Computed values

compound	symmetry	system	functional	remark	result	experiment
trigonal Cu₂LiNpP₂	P3̄m1, trigonal	-	DFT (r2SCAN)	-	largest local moment 3.62 μ_B; magnetisation μ_0M 0.51 T; Fermi-level spin polarization magnitude 65 %; E(lowest non-FM order) − E(FM) 5 meV per magnetic atom	-
tetragonal ordered Sc₀.₅In₀.₅N	P4̄m2, tetragonal	-	MACE-MPA-0 (machine-learned potential)	without LO-TO splitting	highest Γ-point phonon frequency 571 cm⁻¹	-
tetragonal AlAu₂Cu	I4̄m2, tetragonal	-	DFT (r2SCAN)	-	lowest ω_opt(Γ) (< 0 if imaginary) 79.24 cm⁻¹	-
zinc-blende ZnSe	-	-	DFT-PBE	without LO-TO splitting	highest Γ-point phonon frequency 194 cm⁻¹	highest zone-centre phonon 205 cm⁻¹ (zinc blende, powder, 300 K, Raman scattering)
monoclinic AlLiO₆Si₂	C2/c, monoclinic	-	DFT (r2SCAN)	-	volumetric mass density 3.17 g/cm^3; energy relative to the most stable decomposition products 7 meV/atom; cohesion energy 6.18 eV/atom	density 3.18 g/cm³ (spodumene, single crystal)
orthorhombic Si₄TaTi₂Zr	Pmmm, orthorhombic	-	PET-MAD-S 1.6 (machine-learned potential)	-	lowest ω_opt(Γ) (< 0 if imaginary) -112.1 cm⁻¹	-
GeSb2Te4	R3m	sheet, 2 layers	DFT (LDA)	-	cleaving energy 0.37 J/m²	-
ferroelectric lithium tantalate	R3c, rhombohedral	-	DFT-PBEsol	-	magnetic moment per atom 0.00 μB/atom	-
hexagonal N₂TaZr	P6̄, hexagonal	-	DFT-PBEsol	-	ΔH_f -1.50 eV/atom	-
monoclinic Ge₂IrLa₂	C2/m, monoclinic	-	DFT (r2SCAN)	-	cell volume per atom 23.9 Å^3/atom	-
Ce2Os3Pt	P63/mmc	no spin	DFT-PBE	-	volumetric mass density 15.45 g/cm^3; cohesion energy 6.96 eV/atom; density of states at the Fermi level 1.47 per eV per atom	-
monoclinic O₅STc	C2/c, monoclinic	-	hybrid DFT (HSE06)	-	largest local moment 1.40 μ_B; magnetisation μ_0M 0.00 T	-
cubic Ba₃Cd₄Ir₄	I4̄3m, cubic	-	DFT (r2SCAN)	-	volumetric mass density 9.52 g/cm^3; cohesion energy 3.77 eV/atom; density of states at the Fermi level 0.11 per eV per atom	-
CdMgTe2	R3m	-	GLLB-SC	-	reciprocal of the direction-averaged inverse hole effective mass 0.317 m_0	-
BaCa	Pm-3m	(110) surface	r²SCAN+rVV10	-	work function φ 2.49 eV	-
tetragonal Cr₂LiO₈Tb	P4̄n2, tetragonal	-	r²SCAN, for one domain at 0 K	-	absolute value of the piezoelectric charge constant d_33 along the c axis 0.0 pC/N	-
tetragonal C₄Ta₃Ti	I4/mmm, tetragonal	-	PET-OMAD-S (machine-learned potential)	-	cell volume per atom 10.7 Å^3/atom	-
trigonal magnesium silicon nitride	P3m1, trigonal	-	revPBE	-	ΔH_f -0.68 eV/atom	-
MnRu2O4	I41md	-	r²SCAN+U	the magnetic order is undecided	largest local moment 4.02 μ_B; magnetisation μ_0M 0.00 T	-
antifluorite K2O	Fm-3m	-	DFT (r2SCAN)	-	volumetric mass density 2.43 g/cm^3; energy relative to the most stable decomposition products -206 meV/atom; cohesion energy 2.68 eV/atom	density 2.35 g/cm³, cohesive energy 185 kcal/mol (298 K)
trigonal lanthanum(III) sulfide	P3̄m1, trigonal	-	DFT-PBEsol	-	cell volume per atom 25.6 Å^3/atom	La2S3 (Pnma): volume 25.78 Å³/atom (diffraction)
SnBO2F	C2	-	hybrid DFT (HSE06)	-	computed lowest direct bandgap 4.21 eV	-
LiBePO4	I-4	-	DFT-PBE	-	cell volume per atom 10.2 Å^3/atom	-
tetragonal Br₄CuLa	I4₁/amd, tetragonal	treated as non-magnetic	r²SCAN+rVV10	-	computed lowest direct bandgap 2.17 eV	-
Cd2SiS4	I-4	-	r²SCAN, averaged at 300 K	-	⟨m_h*⟩ 1.15 m_0	-
KMn3O6	P2/m	-	r²SCAN+U	-	volumetric mass density 3.81 g/cm^3; energy relative to the most stable decomposition products 61 meV/atom	-
triclinic Ba₂N₃	P1̄, triclinic	-	a learned potential, which relaxed it where DFT didn't	-	relaxed volume (MLIP only) 21.50 Å^3/atom; formation energy after relaxation with a machine-learned potential only -0.469 eV/atom; E_hull (ML potential only, no DFT relaxation) 35 meV/atom	-
tetragonal Cs₂FH	P4/mmm, tetragonal	-	PET-OMAD-S (machine-learned potential)	-	polycrystalline shear wave velocity 1.460 km/s; Debye temperature (elastic) 160.1 K	-
hexagonal AlZr(112̄0) surface	P6̄m2, hexagonal	slab thickness = 9.2 Å	DFT-PBE	-	computed VBM–CBM gap 0.00 eV	bulk AlZr (Cmcm): band gap 0 eV (metallic, no gap)
orthorhombic CaIn₄Pd	Cmcm, orthorhombic	treated as non-magnetic	r²SCAN+rVV10	-	ΔH_f -0.53 eV/atom	-
monoclinic H₈Mg₃Os	C2, monoclinic	-	DFT (r2SCAN)	-	cell volume per atom 9.1 Å^3/atom	-
B2NP	P-4m2	-	MS2	-	effective mass of electrons 0.30 m_0	-